Computed values

| Crystal | Space group | Case | Theory | Remark | Result | measured |
|---|---|---|---|---|---|---|
| tetragonal MgZrNi2Sb2 | #122 | at 600 K | r²SCAN | - | lattice thermal conductivity κL 4.1 W m⁻¹ K⁻¹; monoisotopic lattice thermal conductivity 4.1 W m⁻¹ K⁻¹; lattice thermal conductivity at a grain size of 100 nm 3.0 W m⁻¹ K⁻¹; lattice heat diffusivity 1.9 mm²/s; volumetric specific heat at constant volume 2.18 MJ/(m³ K); anharmonic phonon linewidth as a percentage of phonon frequency (weighted by heat capacity) 1.6 | - |
| triclinic La4Cu6MgS10 | #2 | - | r²SCAN | - | Fröhlich α (electrons) 1.41; conduction-band polaron binding energy 46 meV; polaron effective mass m*p (electron) 1.2 m₀; hole Fröhlich coupling constant 1.51; hole-polaron binding energy Eb 49 meV; h⁺ polaron eff. mass 1.4 m₀ | - |
| monoclinic gallium(III) sulfide | - | - | HSE | - | theoretical direct gap Eg,dir 2.984 eV; hole effective mass (harmonic mean over directions) 0.895 m₀ | band gap = 3.2 eV |
| Nb2MoReSe8 | Pmm2 | neutral Re-on-Nb antisite (site 2 of 2), 24-atom cell | r2SCAN+rVV10 | - | average outward displacement of the defect's nearest neighbors -0.054 Å; maximum change in position of a host atom 0.085 Å | - |
| cubic TaWCr2 | #225 | - | SOGGA | - | lowest optical-branch frequency at the BZ center (negative for an imaginary mode) 180.5 cm⁻¹ | - |
| orthorhombic NbV2Mo | #51 | - | r²SCAN | - | width of the energy range where the principal components of Re ε differ in sign 0.00 eV; interband ε2 averaged over 800–2500 nm 54 | - |
| tetragonal YZrP | #139 | - | r²SCAN | - | N_4d(EF) of Y in states/(eV·Y atom) 0.94; N_4d(EF) of Zr in states/(eV·Zr atom) 0.81; N_3p(EF) of P in states/(eV·P atom) 0.075 | - |
| perovskite KCoF3 | Pm-3m | - | r2SCAN+U | - | theoretical energy band gap 3.88 eV | - |
| tetragonal TiCu2Zn3 | #123 | - | r²SCAN | metallic, and in good metals electrons carry most of the heat | Pugh ratio (K/G) 2.21; P-wave velocity VP 5.16 km/s; shear wave velocity 2.74 km/s; average sound velocity 3.06 km/s; characteristic Debye temperature Θ 384 K; theoretical minimum κL 1.0 W m⁻¹ K⁻¹ | - |
| monoclinic C10H10F6ClN2P | #12 | +1.5% shear strain between [100] and [010] | LDA | doubtful: the differences between the cells may be largely numerical noise or rounding | theoretical direct gap Eg,dir 4.320 eV | - |
| monoclinic Sr11Mg2Si10 | #12 | - | r²SCAN | - | density of electronic states at εF 0.14 per eV per atom | - |
| hexagonal BiNb3Te3 | #176 | - | r2SCAN+rVV10 | - | electronic density of states N(EF) with SO coupling 0.33 per eV per atom | - |
| orthorhombic germanium difluoride (001) | #19 | outermost layer F, subsurface Ge, from the bulk band edges | HSE | - | surface ionization potential (IP) 7.61 eV | - |
| Cs2NaVF6 | C2/m | - | r2SCAN+U | - | shortest V–F distance 1.94 Å; shortest Na–F distance 2.25 Å; shortest Cs–F distance 3.11 Å | - |
| monoclinic Sc8RhPd2 | #12 | - | r²SCAN | - | unscreened intraband plasma energy 1.71 eV; minimum principal-axis bare plasma energy ħω_p,min 1.44 eV; lowest-energy plasmon 12.57 eV; Q_LSP (−ε′/ε″) at 633 nm 0.05; solar absorptance at zero transmittance 48 %; luminous transmittance of a 10 nm thick film 33 % | - |
| monoclinic Ba2CaCuGa2F14 | #15 | - | r²SCAN | - | relative change in magnetic moment per unit volumetric strain, (dM/M)/(dV/V) 0.13; hydrostatic bulk modulus 62.0 GPa | - |
| cubic Co2FeSi | #225 | - | r²SCAN | - | density of electronic states g(E) within roughly 0.4 eV on either side of the Fermi level 0.210 states/eV per atom; spin polarisation in the vicinity of the Fermi level 25.29 %; maximum atom-resolved spin moment 3.186 μ_B | ordered moment = 2.6 μB (L2_1 full Heusler, for Fe, 300 K, XMCD at L2) |
| monoclinic Ba2Pd2Sb | #15 | - | r2SCAN+rVV10 | - | plasma energy 1.85 eV; r.m.s. Fermi speed 2.55 ×10⁵ m/s; product of electrical resistivity ρ and carrier mean free path λ 42.2 ×10⁻¹⁶ Ω m²; minimum plasma frequency 1.19 eV; largest principal plasma frequency 2.29 eV; resistivity–mean free path product along the best axis 30.4 ×10⁻¹⁶ Ω m² | - |
| germanium-silicon-tellurium-selenium glass (6 at.% Ge, 15 at.% Si, 25 at.% Te and 54 at.% Se) | - | - | r²SCAN | a learned potential made the glass | εs 9.546 | - |
| orthorhombic Pr3Co3Ga | #63 | - | r²SCAN | - | shear modulus 18 GPa; elastic modulus 48 GPa | - |
| monoclinic LiSiF5 | #15 | - | r²SCAN | - | occupation n_3p per Si atom 0.6; silicon 3p band centre (filled states only, valence band top at zero) -4.63 eV; occupation n_2p per F atom 5.7; fluorine 2p band centre (filled states only, valence band top at zero) -2.22 eV | - |
| Na2ZnRhF7 | Imma | - | r2SCAN shifted to the HSE06 gap | - | energy at which direct absorption first reaches 1 per micrometre 4.76 eV; theoretical optical absorption onset relative to Eg 0.36 eV; energy at which direct absorption first reaches 10 per micrometre 5.97 eV; direct optical absorption coefficient α at λ = 589 nm 0.00 per μm; ideal solar cell efficiency η (thickness L = 0.5 μm, direct absorption) 0.0 % | - |
| rutile-type IrO2(100)/cubic antiperovskite Sr3BiN(110) | - | - | r2SCAN+rVV10 | - | shortest nearest-neighbour distance across the interface 2.38 Å | - |
| ZnSi(As1−xPx)2 (x = 0.25) | #122 | randomly substituted solid solution | r²SCAN | - | V/N 20.8 A^3/atom | - |
| monoclinic MgH4O2Br2 | #12 | neutral interstitial argon atom, 27-atom cell, from the pure elements | MACE-MPA-0 (machine-learned potential) | - | defect formation energy 0.92 eV | - |
| cubic Ni2GaO4 (111) | #227 | outermost layer a half layer of Ni, subsurface Ga | r²SCAN | - | surface energy per unit area 1.79 J/m^2 | - |
| tetragonal Pd2Ni (001) | #139 | 16.3 Å film | HSE | doubtful: it includes the strain energy of another functional's geometry | surface energy per unit area 1.11 J/m^2 | - |
| hexagonal yttrium orthoaluminate | #194 | - | r2SCANh | - | formation energy -3.55 eV per atom | YAlO3 (perovskite, Pnma): formation enthalpy = -1813.4 kJ/mol (298 K) |
| rhombohedral SrCa2V2O8 | #148 | - | r²SCAN | - | band-gap shift per unit pressure 9.8 meV/GPa; theoretical band-gap deformation potential dE_g/d ln V -0.96 eV; theoretical derivative of the smallest direct gap with respect to ln V -1.17 eV; hydrostatic bulk modulus 98.1 GPa | - |
| cubic lithium thioantimonate | #215 | - | GGA-PBEsol | - | lowest optical-branch frequency at the BZ center (negative for an imaginary mode) 113.8 cm⁻¹; birefringence (ne − no) 0.000 | - |
| SrAl2O4 | C2 | - | r2SCAN+rVV10 | - | magnetization M 0.00 μB per atom | - |
| MgCdSeS | Pmm2 | -1.5% biaxial strain in the (001) plane | PET-OMAD-S (machine-learned potential) | - | lowest optical-branch frequency at the BZ center (negative for an imaginary mode) 27.73 cm⁻¹ | - |